formula  symmetry  system  theory  result  measured
ordered CaS0.5Se0.5  No. 166  (0001) plane strained biaxially by +1.5%, remaining dimensions unchanged  PBEsol  lowest zone-center optical phonon frequency (negative if imaginary) 143.0 cm^-1; average electronic part of the relative permittivity 5.468; long-wavelength refractive index n_∞ averaged over polarisation directions 2.338; birefringence (n_e − n_o) -0.010  -
thortveitite (Sc2Si2O7)  -  P = 3 GPa  PBEsol  lowest zone-center optical phonon frequency (negative if imaginary) 138.2 cm^-1; direction-averaged lattice contribution to the thermal conductivity at 300 K 8.566 W/(m K); isotopically pure lattice thermal conductivity κ_pure at 300 K, averaged over x, y and z 8.578 W/(m K)  Sc2Si2O7 (C2/m) at ambient pressure: thermal conductivity = 9.3 W/(m K) (polycrystal, 295 K, steady-state thermoreflectance)
Ga2YLa  No. 123  -  HISS  lowest zone-center optical phonon frequency (negative if imaginary) 81.14 cm^-1  -
Li3PS4  No. 121  -  r2SCAN  lowest zone-center optical phonon frequency (negative if imaginary) 103.8 cm^-1; average electronic part of the relative permittivity 3.917; long-wavelength refractive index n_∞ averaged over polarisation directions 1.979; birefringence (n_e − n_o) 0.043  -
PtPdSi4  P4/mmm  at 15 GPa  r2SCAN  lowest zone-center optical phonon frequency (negative if imaginary) 83.48 cm^-1  -
scheelite-type VScO4  -  biaxial ε_∥ = -2%, (110) plane  r2SCAN  lowest zone-center optical phonon frequency (negative if imaginary) 170.6 cm^-1; average electronic part of the relative permittivity 5.632; long-wavelength refractive index n_∞ averaged over polarisation directions 2.373  -
Cd3Hg2Se5  R3m  +0.5% biaxial strain in the (10-10) plane  PET-OMat-S (machine-learned potential)  lowest zone-center optical phonon frequency (negative if imaginary) 18.30 cm^-1  -
Hf4N  No. 221  -2.25% axial strain along [001] at fixed cross-section  r2SCAN  lowest zone-center optical phonon frequency (negative if imaginary) 111.4 cm^-1  -
ordered Hg0.5Zn0.5Se  No. 8  P = 4 GPa  PET-MAD-S 1.6 (machine-learned potential)  lowest zone-center optical phonon frequency (negative if imaginary) 10.46 cm^-1  -
CoZr3  No. 63  +1.5% [010]/[001] shear strain  r2SCAN  lowest zone-center optical phonon frequency (negative if imaginary) 66.92 cm^-1  -
AlNi  No. 194  -  PBEsol  lowest zone-center optical phonon frequency (negative if imaginary) 215.5 cm^-1  -
YNbN2  P63/mmc  +1.5% biaxial strain in the (0001) plane  PBEsol  lowest zone-center optical phonon frequency (negative if imaginary) 114.9 cm^-1  -
PtSBr2  No. 11  biaxial ε_∥ = -1%, (100) plane  rVV10  lowest zone-center optical phonon frequency (negative if imaginary) 36.67 cm^-1  -
Nb6WAl  Cmmm  -  PET-MAD-S 1.6 (machine-learned potential)  lowest zone-center optical phonon frequency (negative if imaginary) 86.68 cm^-1  -
VMoP2  P-3m1  -  MACE-MPA-0 (machine-learned potential)  lowest zone-center optical phonon frequency (negative if imaginary) 185.7 cm^-1  -
Mo4Ta  No. 166  -  MACE-MPA-0 (machine-learned potential)  lowest zone-center optical phonon frequency (negative if imaginary) 169.3 cm^-1  -
Li2BaCaSb2  P-3m1  -  PBEsol  lowest zone-center optical phonon frequency (negative if imaginary) 71.72 cm^-1  -
SnPbAuI7  P1  -  PBEsol  lowest zone-center optical phonon frequency (negative if imaginary) 22.73 cm^-1  -
AuS2I  No. 20  -  HSE06+D3  lowest zone-center optical phonon frequency (negative if imaginary) 27.43 cm^-1  -
AgCu2SbTe4  I-42m  -0.75% biaxial strain in the (110) plane  MACE-MPA-0 (machine-learned potential)  lowest zone-center optical phonon frequency (negative if imaginary) 38.82 cm^-1  -
MgLi2Br4  No. 65  -  vdW-DF3-opt1  lowest zone-center optical phonon frequency (negative if imaginary) 73.61 cm^-1  -
Zn3Cd4S2Se5  No. 160  -  PET-OMat-S (machine-learned potential)  lowest zone-center optical phonon frequency (negative if imaginary) -130.2 cm^-1  -
AlAg  No. 198  -  r2SCAN  lowest zone-center optical phonon frequency (negative if imaginary) 58.25 cm^-1  -
MoNbSe3Te  No. 156  biaxial ε_∥ = -1%, (0001) plane  rVV10  lowest zone-center optical phonon frequency (negative if imaginary) 21.75 cm^-1  -
HgAg2SiSe4  No. 121  -  PBEsol  lowest zone-center optical phonon frequency (negative if imaginary) 18.14 cm^-1  -
Ga3TeSe2  No. 8  biaxial ε_∥ = +1%, (001) plane  rVV10  lowest zone-center optical phonon frequency (negative if imaginary) 46.10 cm^-1  -
SrMgO2  P4/nmm  -  r2SCAN  lowest zone-center optical phonon frequency (negative if imaginary) 82.23 cm^-1; average electronic part of the relative permittivity 3.360; long-wavelength refractive index n_∞ averaged over polarisation directions 1.833; birefringence (n_e − n_o) 0.058  -
ordered Y2Zr0.5Ti0.5Zn3  No. 12  -  SevenNet-l3i5 (machine-learned potential)  lowest zone-center optical phonon frequency (negative if imaginary) 59.38 cm^-1  -
AuK5P2  No. 166  -  r2SCAN  lowest zone-center optical phonon frequency (negative if imaginary) 51.63 cm^-1  -
AuSrSb  No. 194  -  PBEsol  lowest zone-center optical phonon frequency (negative if imaginary) 20.27 cm^-1  -
AlMo  No. 227  -  EAM (force field)  lowest zone-center optical phonon frequency (negative if imaginary) 159.4 cm^-1  -
SnAu2BaSe4  No. 23  -  r2SCAN  lowest zone-center optical phonon frequency (negative if imaginary) 30.57 cm^-1  -